| crystal | symmetry | system | functional | remark | result | experimental value |
|---|---|---|---|---|---|---|
| monoclinic LiTe2Cl3 | C2/m | - | r2SCAN, of the electrons alone | - | optical anisotropy Δn 0.707; n 2.519 | - |
| tetragonal AgBiF4 | P4/mmm | - | r²SCAN | - | volume per atom 15.2 Å3/atom | - |
| tetragonal CsPd5TlTe2 | P4/mmm | pair: Te Tl | PET-MAD scaled to r2SCAN+rVV10, in a cluster expansion on structures that the potential relaxed and DFT didn't | or higher | order–disorder Tc (MLIP cluster expansion, rescaled to DFT) 4000 K; temperature of complete disorder from a cluster expansion fitted to a machine-learned potential and scaled to DFT 4000 K | - |
| tetragonal YCo2Si2 | I4/mmm | - | GGA-PBE | - | D_calc 5.95 g cm⁻³; energy relative to competing phases -84 meV per atom; atomization energy per atom 5.50 eV/atom; N(EF) 0.55 per eV per atom | - |
| tetragonal CeFeSi3 | I4mm | - | r²SCAN | the magnetic order is undecided | magnetization M 0.00 μB per atom | - |
| rhombohedral K7Nb6SbO21 | R-3m | - | HSE | - | theoretical band gap 3.12 eV | - |
| tetragonal Tl2HgSnTe4 | I-42m | - | r²SCAN | - | D_calc 7.58 g cm⁻³; energy relative to competing phases -5 meV per atom | - |
| tetragonal BaOsPF | P4/nmm | - | PBEsol, quasi-harmonic to first order | - | average linear thermal expansion coefficient at 300 K (PBEsol) 9.8 ppm/°C; DFT-PBEsol average linear TEC in the range 300–1000 K 10.4 ppm/°C; thermodynamic Gruneisen parameter γth from PBEsol at T = 300 K 1.33 | - |
| CsInSn2Se6 | P1 | - | r2SCAN+rVV10 | - | volume per atom 31.9 Å3/atom | - |
| cubic diamond (C) | - | under biaxial strain of -2% in the (001) plane | GGA-PBEsol | - | lowest ω_opt(Γ) (< 0 if imaginary) 1342 1/cm; direction-averaged lattice contribution to the thermal conductivity at 300 K 2762 W/(m·K); 300 K lattice thermal conductivity (LTC) transverse to the c axis 2742 W/(m·K); c-axis lattice thermal conductivity at 300 K 2801 W/(m·K); direction-averaged lattice contribution to the thermal conductivity at 300 K with every element isotopically pure 3724 W/(m·K) | unstrained C (Fd-3m): thermal conductivity = 2200 W/(m K) (300 K); unstrained C (diamond, Fd-3m): thermal conductivity = 2000 W/(m K) (293 K), thermal conductivity = 2000 W/(m K) |
| tetragonal Y2Au3Ga5 | P-4m2 | - | r²SCAN | - | volume per atom 19.3 Å3/atom | - |
| TlNO3 | R3m | - | HSE | - | formation enthalpy -0.53 eV/atom | TlNO3 (orthorhombic, Pnma): formation enthalpy = -242 kJ/mol, or -0.502 eV/atom (298 K) |
| hexagonal (SF3)(AsF6) | P63 | - | r2SCAN+D4 | - | formation enthalpy -2.08 eV/atom | - |
| La4P3Se | Pm-3m | - | GGA-PBEsol | - | vL (polycrystal) 5.023 km/s; polycrystalline transverse sound velocity 2.867 km/s; elastic Debye temperature θD 317.1 K | - |
| monoclinic Pb2CoWO6 | C2/m | - | r2SCAN+U | - | magnetization M 0.00 μB per atom | - |
| cubic YAl | Pm-3m | - | GGA-PBEsol | - | logarithmically averaged phonon energy ħω_log 14.4 meV; electron–phonon coupling constant times mean square phonon energy 76 meV² | - |
| orthorhombic TaPdAu | Pmmm | - | r²SCAN | - | magnetization M 0.00 μB per atom | - |
| rhombohedral Be9B2C4 | R3m | - | r2SCAN+rVV10 | - | D_calc 2.49 g cm⁻³; energy relative to competing phases 39 meV per atom; atomization energy per atom 5.45 eV/atom | - |
| tetragonal Sc7Pb3 | I4/mmm | - | r²SCAN | - | formation enthalpy -0.45 eV/atom | - |
| tetragonal TiSi2O6 | I4/mmm | - | r²SCAN | - | formation enthalpy -3.06 eV/atom | - |
| orthorhombic NbSn2(011) | Fddd | - | r2SCAN+rVV10 | - | work function Φ 4.24 eV | - |
| BaFe4As12 skutterudite | - | - | r²SCAN | - | magnetization M 0.11 μB per atom | - |
| orthorhombic LaTaO4 | - | - | HSE | - | theoretical band gap 4.94 eV | - |
| antifluorite Sr2Si | - | - | PBE0 | - | theoretical minimum direct band gap 1.345 eV | - |
| tetragonal KTi2Bi2H | P4/mmm | - | GGA-PBEsol | - | resistivity of a square wire of width 8 nm at 300 K 28.5 μΩ-cm | - |
| rhombohedral Ba3GeWO8 | R3m | - | HSE | - | theoretical band gap 4.97 eV | - |
| rhombohedral Nb3W3Al2 | R32 | - | GGA-PBEsol | doubtful | ρph(300 K) in the ab plane 106.3 μΩ-cm; 300 K lattice-scattering resistivity along c 108.8 μΩ-cm; electron-phonon coupling parameter 1.003; electronic mean free path at T = 300 K 1.296 nm | - |
| Ta10Mo2Ni7 | Cmmm | - | r²SCAN | - | theoretical band gap 0.00 eV | - |
| ScUS3 | Cmcm | - | GGA-PBE | - | magnetization M 0.00 μB per atom | - |
| rhombohedral Ba2LaSbO6 | R-3 | - | HSE | - | theoretical min. direct gap 6.00 eV; D_calc 6.54 g cm⁻³; energy relative to competing phases -58 meV per atom | - |
| pyrite-type FeSe2 | - | - | GGA-PBEsol | - | formation enthalpy -0.45 eV/atom | FeSe2 (phase not stated): formation enthalpy = -108.7 kJ/mol (298.15 K, derived from measured decomposition enthalpy at 857 K, decomposition calorimetry) |
| tetragonal GdBiHfO2 | I4mm | - | r²SCAN | - | magnetization M 0.00 μB per atom | - |